Simulation summary

ordered KI0.5Cl0.5 [P4/mmm] was studied in PBEsol, where its calculated band-gap energy equals 4.21 eV. Within r2SCAN+rVV10, NaLiBiSb [P212121] is found to have a calculated band-gap energy of 0.56 eV. Cd1 F7 Rb1 Zr1 [Cmcm] was studied in HSE06, where its calculated band-gap energy equals 7.55 eV. Within HSE06, Hf1 Se6 W1 Zr1 [P3m1] is found to have a calculated band-gap energy of 0.00 eV. Tm3ScTe6 [C2/m] was studied in PBE0 (remark: 4f levels left out), where its calculated band-gap energy equals 1.45 eV. Cu1 Pt1 [P-6m2] was studied in r2SCAN, where its calculated band-gap energy equals 0.00 eV. Within PBEsol, LiBiSb2 [P-3m1] is found to have a calculated band-gap energy of 0.00 eV. Ga2 In1 Se3 [C2/m] was studied in HSE06, where its calculated band-gap energy equals 1.91 eV. P2 Te1 Zr3 [R-3m] was studied in PBEsol, where its calculated band-gap energy equals 0.00 eV. Pb5As3O9Cl [P63/m] was studied in HSE06, where its calculated band-gap energy equals 3.56 eV. Within HSE06, B1 C2 Li4 Mg1 Na1 O9 [Pm] (spin-restricted) is found to have a calculated band-gap energy of 6.13 eV. Within HSE06@PBE, cubic Li3Bi [Fm-3m] is found to have a calculated band-gap energy of 0.83 eV. When it is measured, the band gap is 0.7 eV (thermal gap). Ca1 N2 Sn1 [R-3m] was studied in HSE06, where its calculated band-gap energy equals 2.88 eV. Measurements on it find a band gap of 2.3 eV (UV-vis diffuse reflectance). CdNpO4 [Cmmm] was studied in r2SCAN, where its calculated band-gap energy equals 1.41 eV. Lu1 O4 U1 [R-3m] was studied in HSE06, where its calculated band-gap energy equals 2.66 eV. F2 O4 Sr2 W1 [P-1] was studied in HSE06, where its calculated band-gap energy equals 6.50 eV. Within r2SCAN, Ge1 Nb1 Sc1 Si1 Te8 [Cm] is found to have a calculated band-gap energy of 0.00 eV. Within PBEsol, Na4H3I [Pm-3m] is found to have a calculated band-gap energy of 2.85 eV. Bi1 Cu1 H1 N1 [R3m] was studied in WC (remark: doubtful: the gap is so narrow that the bands may be crossed or inverted), where its calculated band-gap energy equals 0.10 eV. Within GW (G₀W₀@PBE), ZnTe [F-43m] (at 4 GPa) is found to have a calculated band-gap energy of 2.65 eV. In the lab, ZnTe (sphalerite, F-43m) at ambient pressure shows a band gap of 2.25 eV (at Γ). Within HSE06, LaF3 [P-3c1] is found to have a calculated band-gap energy of 9.78 eV. In experiments on it, the band gap is 10.0 eV (approximate). Within r2SCAN, β-CsCl is found to have a calculated band-gap energy of 5.48 eV. In experiments on CsCl (Pm-3m), the band gap is 8.3 eV. F2 Ga1 H1 O1 [P1] was studied in HSE06, where its calculated band-gap energy equals 6.20 eV. As1 Na1 Zn1 [P4/nmm] was studied in HSE06@PBE, where its calculated band-gap energy equals 1.23 eV.